Calculated properties

compound	symmetry	theory	result	lab value
AgSb	No. 187	DFT (PBEsol)	softest optical mode frequency at q = 0 (negative if unstable) 54.52 cm-1	-
Na2S2	P21/c	r2SCAN meta-GGA	volume 24.1 Å³/atom	Na2S2 (R-3m): volume 26.23 Å³/atom (diffraction)